DFT results

| compound | space group | system | measured | method | remark | result |
|---|---|---|---|---|---|---|
| wurtzite boron monoarsenide | - | - | BAs (F-43m): Knoop hardness = 19 GPa; BAs (cubic, F-43m): Poisson's ratio = 0.22; BAs (zincblende, F-43m): Debye temperature = 800 K | PET-OMAD-S (machine-learned potential) | - | elastic constant C$_{44}$ 88.50 GPa; Poisson's ratio (Voigt–Reuss–Hill average) 0.200; estimated Vickers hardness (empirical correlation) 15.97 GPa; polycrystalline longitudinal sound velocity 7.354 km/s; aggregate shear-wave velocity V$_S$ 4.504 km/s; θ$_D$^el 619.4 K |
| potassium gold bismuth antimonide K$_3$Au$_3$BiSb | R3m, #160 | - | - | DFT-r2SCAN | - | theoretical density 6.96 g/cc; decomposition energy (negative if stable) 0 meV per atom; E$_{coh}$ 2.70 eV per atom |
| ordered Ga$_{0.5}$Al$_{0.5}$P | P3m1, #156 | - | - | DFT (LDA) | - | formation enthalpy -0.49 eV per atom |
| Yb3AuIn3Ge2 | P-62m | - | - | DFT-PBEsol | - | mean linear thermal expansion coefficient at 300 K (full QHA, PBEsol) 18.9 10⁻⁶/K |
| CrB-type CaSi | Cmcm | - | resistivity = 282 μΩ cm (polycrystal, 273 K) | DFT-r2SCAN | - | resistivity ρ at 300 K 37.4 μΩ cm |
| ordered Mg$_{0.5}$Zn$_{0.5}$Ir | Fm$\bar{3}$m, #225 | - | - | a learned potential, at 300 K with vibrations, on a structure that the potential relaxed and DFT didn't | - | V(300 K) from an ML potential including phonons 14.16 Å³/atom |
| Au2SO4 | Fddd | sheet, 1 layer | - | MACE-MPA-0+D3(BJ) (machine-learned potential) | - | cleavage energy E$_{cl}$ 0.23 J m⁻² |
| hexagonal vanadium diboride | - | - | - | DFT (LDA) | - | electronic DOS in a window of about ±0.4 eV centered on the Fermi energy 0.377 states/eV per atom |
| titanium nitride Ti$_7$N$_8$ | Fm$\bar{3}$m, #225 | compare: mixture | - | BEEF-vdW against the same mixture | - | BEEF-vdW decomposition energy ΔE$_d$ (compound minus competing-phase mixture) 16 meV per atom |
| ordered Cd$_{0.5}$Mg$_{0.5}$S$_{0.5}$Se$_{0.5}$ | P3m1, #156 | - | - | DFT-PBEsol | - | lowest zone-centre optic mode frequency (negative when imaginary) 47.72 cm-1; average lattice thermal conductivity at 300 K 9.163 W/(m K); κ$_L$ (⊥ c, 300 K) 9.372 W/(m K); lattice thermal conductivity parallel to c (300 K) 8.744 W/(m K); average κ$_L$ at 300 K (isotopically pure) 9.427 W/(m K) |
| chalcopyrite LiGaTe2 | I-42d | at 0.5 GPa | LiGaTe2 (I-42d) at ambient pressure: band gap = 2.41 eV | DFT (LDA) | - | computed E$_g$ 1.62 eV |
| lanthanum molybdenum oxide La$_2$MoO$_6$ | R$\bar{3}$, #148 | - | - | DFT-PBE | - | ε$_s$ 26.1 |
| delafossite copper(I) gallium oxide | R$\bar{3}$m, #166 | under biaxial strain of +2% in the (0001) plane | unstrained CuGaO2 (Pna21): band gap = 1.47 eV (powder, diffuse reflectance absorption edge) | GW (G0W0 from PBE) | - | computed direct gap E$_g$,dir 2.927 eV |
| Zn$_2$CdSeTe$_2$ | I$\bar{4}$m2, #119 | - | - | DFT-PBE | - | volume 30.3 Å³/atom |
| BiSbTe3 | - | sheet | - | DFT-PBEsol | - | average two-dimensional elastic modulus E$_{2D}$ 55.16 N/m |
| indium monoiodide | Cmcm, #63 | - | formation enthalpy = -116.3 kJ/mol (298 K) | revTPSS | - | formation enthalpy -0.51 eV per atom |
| Hg$_3$AsSe$_4$I | P6$_3$mc, #186 | 2D sheet, layer count 1 | - | PBE+D3(BJ) | - | cleavage energy E$_{cl}$ 0.38 J m⁻² |
| MoAlSi | P3212 | - | - | PET-OMAD, Reuss's bound at 300 K (on a structure that the potential relaxed and DFT didn't) | - | MLFF Reuss bound on the bulk modulus at T = 300 K 168 GPa |
| Li3LuAs2 | P-3m1 | - | - | DFT-r2SCAN | - | G-modulus 52 GPa |
| alpha-titanium | - | under biaxial strain of -0.8% in the (0001) plane | - | PET-MAD-S 1.6 (machine-learned potential) | without LO-TO splitting | maximum zone-center phonon frequency (no LO-TO splitting) 188 cm-1 |
| ZrBrCl2 | Cmcm | - | - | rev-vdW-DF2 | - | formation enthalpy -1.76 eV per atom |
| Nb$_3$Al$_5$ intermetallic | P4/mmm, #123 | - | - | DFT-PBE | - | electronic DOS in a window of about ±0.2 eV centered on the Fermi energy 0.502 states/eV per atom |
| barium tin phosphide BaSn$_2$P$_2$ | R$\bar{3}$m, #166 | - | - | DFT-PBE | - | magnetic moment 0.00 μB per atom |
| MgZnO2 | Cm | - | MgZnO2 (alloy, P63mc): band gap = 4.5 eV (film) | DFT-PBE | - | computed direct gap E$_g$,dir 2.035 eV |